Within DFT-r2SCAN, Ca3GeBr2 [Immm] is found to have an optical dielectric constant of 7.72. Within DFT-r2SCAN, GeW3O8 [P3m1] is found to have a net spin moment of 0.00 μB per atom. RuZr3N4 [I4/mmm] was studied in MACE-MPA-0 (machine-learned potential), where its enthalpy of formation equals -1.23 eV/atom. Cs2Li5Zn2Cl11 [R3] (compare: mixture) was studied in DFT (LDA), where its V_0 (LDA) equals 24.97 A^3/atom and its LDA formation energy equals -1.828 eV/atom. Within r2SCAN+rVV10, Ag3AuI4 [Pm-3m] is found to have an enthalpy of formation of -0.14 eV/atom. Within PBEsol, from the optical spectrum, ScTiN2 [R-3m] (wavelength: 555, thickness: 200) is found to have an intraband plasma frequency of 5.86 eV. Within WC, zinc-blende silicon carbide is found to have an effective mass of electrons of 0.29 m_0. Measurements on it find an electron mass of 0.32 m_e (3C, conductivity). Within r2SCAN+rVV10, potassium periodate [I41/a] is found to have a mean atomic volume of 16.6 A^3/atom. When KIO4 (I41/a) is measured, the volume is 17.49 Å³/atom (diffraction).